When calcium hexaboride (CaB6) in Pm-3m is calculated with vdW-DF3-opt2, the bulk modulus is 154 GPa. In experiments on it, the bulk modulus is 170 GPa (powder, synchrotron XRD in a diamond anvil cell at room temperature).

We ran r2SCAN+SOC on C22H24Cd2N10O12S2 in P-1 and found that its valence spin splitting is 0.00 meV, its valence spin splitting coefficient α is 0.00 eV Å, its conduction spin splitting is 0.00 meV and its conduction spin splitting coefficient α is 0.00 eV Å.

When L10 MnPd is calculated with r2SCAN, the mean linear thermal expansion (100 K) is 8.5 ppm/K, the mean linear thermal expansion (200 K) is 11.8 ppm/K, the mean linear thermal expansion (300 K) is 12.6 ppm/K, the mean linear thermal expansion (400 K) is 13.0 ppm/K, the mean linear thermal expansion (500 K) is 13.1 ppm/K and the mean linear thermal expansion (700 K) is 13.3 ppm/K.

When a missing Se atom (V(Se)) in Zn3BeSe4 in I-42m is calculated with r2SCAN with HSE06 band edges, the transition level above valence band (+2/0) is 1.25 eV, the transition level below conduction band (+2/0) is 1.73 eV, the transition level above valence band (0/-2) is 2.57 eV and the transition level below conduction band (0/-2) is 0.40 eV.

We ran r2SCAN on AgPdSe2 in R3m and found that its field gradient Vzz (Ag) is -8.02 ×10²¹ V/m² and its field gradient's asymmetry (Ag) is 0.00.

We ran r2SCAN+SOC on orthorhombic perovskite calcium zirconium sulfide and found that its undoped carriers of each sign (900 K) is 1e+16 per cm³.

When V2Ni in Fmmm is calculated with r2SCAN, the lattice constant a is 3.238 Å, the lattice constant b is 3.840 Å, the lattice constant c is 11.71 Å, the density is 7.327 g/cm³ and the mean distance to the nearest neighbour is 2.489 Å.

We ran r2SCAN+rVV10 on Cs3Er2PuS6 in C2/m and found that its electron mass (at 8° from the normal to the bc plane) is 8.1 m_e, its electron mass (along b) is 9.4 m_e and its electron mass (at 8° from c) is 40 m_e.

We ran r2SCAN+U on YFeTeO6 in P-31c and found that its vibrational free energy (50 K) is 71 meV/atom, its vibrational free energy (100 K) is 69 meV/atom, its vibrational free energy (200 K) is 62 meV/atom, its vibrational free energy (298 K) is 47 meV/atom, its vibrational free energy (600 K) is -34 meV/atom and its vibrational free energy (1000 K) is -195 meV/atom.

We ran PBEsol+DMFT on ZrVP in P-62m (on the lattice of ZrMoP) and found that its largest lasting moment of a d shell in the paramagnet is 0.726 μB, its largest instantaneous moment of a d shell is 2.004 μB and its mass enhancement of the quasiparticles is 1.599.

We ran r2SCAN+U on CsNpI6 in R-3m and found that its states at the Fermi level per eV per atom of its element (Np 6d) is 0.035, its states at the Fermi level per eV per atom of its element (Np 5f) is 0.14 and its states at the Fermi level per eV per atom of its element (I 5p) is 0.54.

We ran r2SCAN with HSE06 band edges on Zr2Cu on diamond(100) (remark: this method failed its lab check) and found that its electron barrier is 4.00 eV and its hole barrier is 1.30 eV.

When WNiP2 in P6_3/mmc is calculated with PBEsol+SOC, the plasma energy (a) is 3.5 eV and the plasma energy (c) is 3.6 eV.

When hexagonal sodium phosphide is calculated with r2SCAN, the elastic constant (C11) is 55.8 GPa, the elastic constant (C12) is 21.0 GPa, the elastic constant (C13) is 6.6 GPa, the elastic constant (C33) is 65.6 GPa and the elastic constant (C44) is 12.2 GPa.

When Sm2OSeF2 in P63/m is calculated with r2SCAN, the electronic permittivity is 4.45, the ionic permittivity is 8.83, the refractive index is 2.11, the birefringence is 0.175, the reflectance below the gap is 0.127 and the electronic polarisability is 13.1 Å³ per formula unit.

When InAl2N3 in I-4m2 (uniaxial [110] strain of -3%) is calculated with r2SCAN, the energy relative to the unstrained cell is 5.220 meV/atom and the uniaxial stress, positive in tension is -4.346 GPa.

We ran r2SCAN on La2Ni2Pt5In in P4/mbm and found that its permittivity at 633 nm (ε1) is 0.64 and its permittivity at 633 nm (ε2) is 24.

We ran r2SCAN+U shifted to the HSE06 gap on orthorhombic lutetium chromite and found that its onset of direct absorption at 1 per μm is 4.69 eV, its calculated onset above band gap is 0.23 eV, its onset of direct absorption at 10 per μm is 5.28 eV, its direct absorption at 589 nm is 0.00 per μm and its efficiency of an ideal solar cell 0.5 μm thick by direct absorption is 0.0 %.

When barium magnesium fluoride (BaMgF4) in Cmc2_1 is calculated with r2SCAN, the energy above hull is 4 meV/atom, the cohesive energy is 5.23 eV/atom and the density is 4.54 g/cm³. Experimentally, it has a density of 4.5 g/cm³.

We ran r2SCAN+rVV10 on tetraindium tritelluride (In4Te3) in Pnnm and found that its vibrational free energy (50 K) is 15 meV/atom, its vibrational free energy (100 K) is 5 meV/atom, its vibrational free energy (200 K) is -28 meV/atom, its vibrational free energy (298 K) is -74 meV/atom, its vibrational free energy (600 K) is -259 meV/atom and its vibrational free energy (1000 K) is -564 meV/atom.

We ran HSE06 on Rh3S8 in R-3 and found that its density of states within about 0.4 eV of the Fermi level is 0.261 states/eV per atom.

We ran r2SCAN on Hf3Co8Ga in R3m and found that its log moment slope with log volume is 1.50 and its hydrostatic bulk modulus is 178 GPa.

When YScMgAg in P4mm is calculated with r2SCAN, the mean Bader charge (Y) is 1.32 e, the mean Bader charge (Sc) is 1.26 e, the mean Bader charge (Mg) is -0.51 e and the mean Bader charge (Ag) is -2.07 e.

When SrGeIrO6 in P-31c is calculated with r2SCAN shifted to the HSE06 gap, the refractive index at 589 nm (across c) is 3.35 and the refractive index at 589 nm (along c) is 2.29.

We ran r2SCAN on potassium hydrogen disilicate (KSi2O4(OH)) in C2/m and found that its electrons per atom (filled shells, O 2p) is 5.2 and its band centre from the valence band top (filled shells, O 2p) is -2.68 eV.

We ran r2SCAN+rVV10 on C10H10N2O in P-1 and found that its energy above hull is 200 meV/atom, its cohesive energy is 5.00 eV/atom and its density is 1.47 g/cm³.

We ran r2SCAN on Sr2Cu3O4Br2 in I4/mmm and found that its rms displacement at 298 K (Sr, c) is 0.105 Å, its rms displacement at 298 K (Sr, perpendicular to c) is 0.095 Å, its rms displacement at 298 K (Cu, c) is 0.131 Å, its rms displacement at 298 K (Cu, perpendicular to c) is 0.065 Å, its rms displacement at 298 K (O, c) is 0.145 Å and its rms displacement at 298 K (O, perpendicular to c) is 0.075 Å.

When cesium uranyl chloride (Cs2UO2Cl4) in C2/m is calculated with r2SCAN+rVV10, the distance to the next valence band is 0.02 eV.

We ran r2SCAN+D4 on krypton (Kr) in P6_3/mmc and found that its mean electron effective mass is 0.47 m_e. Measurements on Kr (solid, Fm-3m) find an electron mass of 0.5 m_e (from Wannier series of methyl iodide impurity, impurity absorption spectra).

When CsFeCl3·2H2O in Pcca is calculated with r2SCAN+U, the calculated band gap is 3.33 eV.

We ran r2SCAN on BaRu2P2 in I4/mmm and found that its colour CIELAB (L*) is 70, its colour CIELAB (a*) is 5, its colour CIELAB (b*) is 2 and its colour CIELAB (C*) is 5.

When I4/mmm Sr4As2O(001) on P-4m2 InGaP2(001) [zincblende (100)] is calculated with r2SCAN+rVV10, the work of separation is 1.10 J/m², the shortest distance across is 2.42 Å and the interface dipole is -1.61 eV.